Computed values

With r2SCAN+rVV10, we obtain for Ba2BiCuS5 (No. 36) a ΔEf of -1.2 eV/atom.
With r2SCAN+rVV10, we obtain for Sn2Ge2STeSe2 (No. 6) a ΔEf of -0.3 eV/atom.
Calculations on Sr2LaFe2O7 (No. 139) with r2SCAN+U yield a ΔEf of -2.6 eV/atom.
With r2SCAN+U, we obtain for RbK2PuI8 (No. 2) a ΔEf of -1.3 eV/atom.
Calculations on C4H4Li2O6 (No. 9) with r2SCAN+rVV10 yield a ΔEf of -1.2 eV/atom.
When YOF (R-3m) is measured, the formation enthalpy is -1235 kJ/mol (powder, 298 K, oxide melt drop solution calorimetry). With r2SCAN, we obtain for cubic YOF (No. 216) a ΔEf of -4.2 eV/atom.
With rev-vdW-DF2, we obtain for AgCuIn2S4 (No. 82) (remark: doubtful: it includes the strain energy of another functional's geometry) a ΔEf of -0.5 eV/atom.
Calculations on LaIrGe2 (No. 63) with r2SCAN+SOC (remark: doubtful: it includes the strain energy of another functional's geometry) yield a ΔEf of -0.9 eV/atom.
Calculations on H3Se2 (No. 1) with RPA@r2SCAN (remark: doubtful: it includes the strain energy of another functional's geometry) yield a ΔEf of 0.0 eV/atom.
Calculations on vacancy-ordered double perovskite Cs2SnI6 with PBE0 yield a ΔEf of -1.0 eV/atom.
Calculations on LaAg2Al5 (Immm) with r2SCAN yield a ΔEf of -0.3 eV/atom.
With r2SCAN, we obtain for ScSb2S4Br (C2/m) a ΔEf of -1.0 eV/atom.
Calculations on Rb2Pb2STe2 (No. 12) with vdW-DF3-opt2 yield a ΔEf of -0.7 eV/atom.
Calculations on C6H18N8O6S2 (No. 2) with rVV10 yield a ΔEf of -0.5 eV/atom.
With r2SCAN+U, we obtain for Ca4MnTiO8 (No. 65) a ΔEf of -3.1 eV/atom.
Calculations on layered Cs3Sb2I9 with rev-vdW-DF2 yield a ΔEf of -0.9 eV/atom.
With r2SCAN, we obtain for Rb2Sb4O11 (No. 12) a ΔEf of -1.7 eV/atom.
Calculations on V2AlAs3 (No. 4) with r2SCAN+rVV10 yield a ΔEf of -0.6 eV/atom.
With r2SCAN, we obtain for Sr8Cr7WO32 (P1) a ΔEf of -2.6 eV/atom.
With HSE06, we obtain for Mg2CdZnSe4 (No. 121) (remark: doubtful: it includes the strain energy of another functional's geometry) a ΔEf of -1.1 eV/atom.
Calculations on HfPdAu2 (No. 59) with PBEsol yield a ΔEf of -0.7 eV/atom.
Calculations on TaWZr2C4 (No. 25) with LAK yield a ΔEf of -0.1 eV/atom.
Calculations on Cs4NaAu3 (Pmm2) with r2SCAN yield a ΔEf of -0.2 eV/atom.
With r2SCAN+rVV10, we obtain for HgCd4Te5 (R3m) a ΔEf of -0.4 eV/atom.